Computed values

[DFT (PBEsol)] ordered Zr0.5Ti0.5O2 (space group I41/amd, no. 141): E_form = -3.27 eV/atom; vs experimental value: ZrTiO4 (orthorhombic alpha-PbO2 type, disordered, Pbcn): formation enthalpy -2015 kJ/mol (powder, 298 K, oxide-melt solution calorimetry with tabulated oxide enthalpies)
[r2SCAN+rVV10] TlTaBr6 (space group F-43m): net spin moment = 0.00 μ_B/atom
[r2SCAN meta-GGA] silver manganese oxide AgMnO3 (space group R-3, no. 148): maximum on-site magnetic moment = 2.32 Bohr magnetons, magnetization = 0.42 T, magnitude of the spin polarization at the Fermi level = 100 %, min(E_non-FM) − EFM = 25 meV per magnetic atom
[HSE06 hybrid DFT] zinc silicon nitride (space group P3m1, no. 156), +2% biaxial strain in the (10-10) plane: calculated E_gap = 1.81 eV
[r2SCAN+D4] SbSI (space group C2/m): calculated E_gap = 1.66 eV; vs experimental value: SbSI (paraelectric, Pnma): optical gap 1.95 eV (300 K, optical absorption edge)
[HSE06 multiphonon and radiative capture in SRH statistics] Li–O in 400 nm of Ga20In16N36, doped to 1e17 cm⁻³: log10 of the Shockley–Read–Hall lifetime = -9.02 s
[DFT (PBE)] hcp elemental cadmium, -0.75% biaxial strain in the (10-10) plane: atomic volume = 21.8 A^3/atom; vs experimental value: unstrained Cd (P63/mmc): volume 21.59 Å³/atom (diffraction)
[r2SCAN meta-GGA] Rb3Lu2(AsO4)3 (space group C2, no. 5): net spin moment = 0.00 μ_B/atom
[r2SCAN+rVV10] FeIClF (space group P42mc): maximum on-site magnetic moment = 3.67 Bohr magnetons, magnetization = 0.00 T, min(E_non-FM) − EFM = -46.3 meV per magnetic atom
[DFT-LDA] hafnium germanide Hf2Ge (space group I4/mcm, no. 140): atomic volume = 18.3 A^3/atom
[PET-MAD-S 1.6 (machine-learned potential)] hexagonal diamond elemental silicon (space group P63/mmc, no. 194): frequency of the lowest Γ-point optical mode (negative values denote imaginary frequencies) = 119.6 1/cm, isotropic average of the lattice thermal conductivity tensor at 300 K = 130.5 W/(m K), lattice contribution to the thermal conductivity normal to the c axis at 300 K = 130.6 W/(m K), κL along the c axis at 300 K = 130.1 W/(m K), average κL at 300 K (isotopically pure) = 140.0 W/(m K); vs experimental value: Si (diamond cubic, Fd-3m): thermal conductivity 150 W/(m K) (300 K); Si (diamond, Fd-3m): thermal conductivity 1.48 W/(cm K), or 148 W/(m K) (300 K)
[G0W0@HSE06] Sr3AsCl3 (space group Pm-3m, no. 221): minimum direct G0W0 band gap (HSE06 starting point) = 3.68 eV, G0W0 offset of the lowest direct gap above the band gap (HSE06 starting point) = 0.00 eV
[DFT (PBEsol)] rock-salt BaS (space group Fm-3m), -2.4% biaxial strain in the (110) plane: frequency of the lowest Γ-point optical mode (negative values denote imaginary frequencies) = 141.3 1/cm, average ε∞ = 5.146, isotropically averaged refractive index n(λ → ∞) = 2.269; vs experimental value: unstrained BaS (Fm-3m): refractive index 2.155 (at 589 nm, 298 K); unstrained BaS (rock-salt, Fm-3m): electronic permittivity 4.64
[PET-OMAD-S (machine-learned potential)] thortveitite (scandium pyrosilicate): atomic volume = 11.5 A^3/atom; vs experimental value: volume 11.47 Å³/atom (diffraction)
[r2SCAN+U] Mn3CrO8 (space group P1), element: Li: average lithium insertion voltage = 3.69 V, Li insertion capacity = 76 mAh/g
[PBEsol] SiC: 4H-SiC with 4 C added and 1 Si removed, in charge state −2, structure 28525c: energy referenced to the starting point = 0.00 eV
[r2SCAN+D3] Na3NbSeS3 (space group R3m, no. 160): E_form = -1.27 eV/atom
[r2SCAN+rVV10] rubidium lithium copper sulfide RbLi2CuS2 (space group I4/mmm, no. 139): density ρ = 2.94 g/cm³, energy above the lowest-energy combination of other phases = 50 meV atom⁻¹, cohesive energy = 3.53 eV/atom
[DFT (PBEsol)] potassium azide (space group P4/mmm, no. 123): calculated direct band gap = 3.56 eV
[anisotropic Eliashberg theory in PBEsol] ThPt2B2C (space group I4/mmm, no. 139): critical temperature within the anisotropic Migdal–Eliashberg formalism = 9.8 K; vs experimental value: superconducting temperature 6.5 K (at the onset, by electrical resistance and magnetisation, on a polycrystal)
[DFT (PBEsol)] barium hafnium lead oxide Ba2HfPbO6 (space group P4/mmm, no. 123), at 2.5 GPa: lattice parameter a = 4.197 angstrom, length of lattice vector c = 8.373 angstrom, density ρ = 8.517 g/cm³, average nearest-neighbor distance ⟨dNN⟩ = 2.249 angstrom, ⟨dNN⟩ (Hf site, 6-fold coordination) = 2.076 angstrom
[r2SCAN meta-GGA] HgAl2S4 (space group I-4): m*_DOS,e = 0.29 m_0, effective electron mass mn* in the direction of lowest mass = 0.25 m_0, maximum directional electron effective mass = 0.43 m_0, CB to CB+1 separation ΔE at the CBM k-point = 1.51 eV, m*_DOS,h = 6.71 m_0, lowest hole effective mass in any crystal direction = 2.29 m_0
[PBE+D3(BJ)] SbTaCl8 (space group P2, no. 3): frequency of the lowest Γ-point optical mode (negative values denote imaginary frequencies) = 18.07 1/cm
[DFT (PBE)] inverse Heusler Ti2MnAl: maximum on-site magnetic moment = 2.52 Bohr magnetons, magnetization = 0.00 T, magnitude of the spin polarization at the Fermi level = 97 %
[DFT (PBEsol)] thorium cobalt hydride ThCo2H6 (space group P6/mmm, no. 191) (remark: the magnetic order is undecided): maximum on-site magnetic moment = 0.49 Bohr magnetons, magnetization = 0.17 T, magnitude of the spin polarization at the Fermi level = 66 %, min(E_non-FM) − EFM = 2 meV per magnetic atom
[HSE06 hybrid DFT] PdSiS (space group Pca21, no. 29): calculated E_gap = 0.85 eV
[r2SCAN meta-GGA] ω-titanium: direction-averaged ρλ = 19.86 10⁻¹⁶ Ω m², basal-plane resistivity scaling figure of merit (ρ0λ) = 19.17 10⁻¹⁶ Ω m², ρ0 × λ (∥ c) = 21.40 10⁻¹⁶ Ω m², ν (Hill average) = 0.252, isotropic aggregate VP = 6.747 km s⁻¹, polycrystalline transverse sound velocity = 3.884 km s⁻¹; vs experimental value: Ti (P63/mmc): longitudinal speed of sound 6.07 km/s (polycrystal, 295 K), transverse speed of sound 3.12 km/s (commercially pure); Ti (hcp, P63/mmc): Poisson's ratio 0.321
[r2SCAN meta-GGA] CoRu2Ga3Ge2 (space group P-1): E_form = -0.28 eV/atom
[r2SCAN+U] lithium manganese oxide Li2Mn2O5 (space group C2, no. 5): calculated direct band gap = 1.76 eV
[r2SCAN meta-GGA] Li5GaO4 (space group P-4m2): E_form = -2.05 eV/atom
[r2SCAN meta-GGA] copper zinc sulfide Cu7Zn4S8 (space group Cm, no. 8): density ρ = 4.87 g/cm³, energy above the lowest-energy combination of other phases = 28 meV atom⁻¹, cohesive energy = 3.51 eV/atom, DOS at EF = 0.19 per eV per atom
[r2SCAN meta-GGA] Eu2H2O (space group P-3m1, no. 164): atomic volume = 14.7 A^3/atom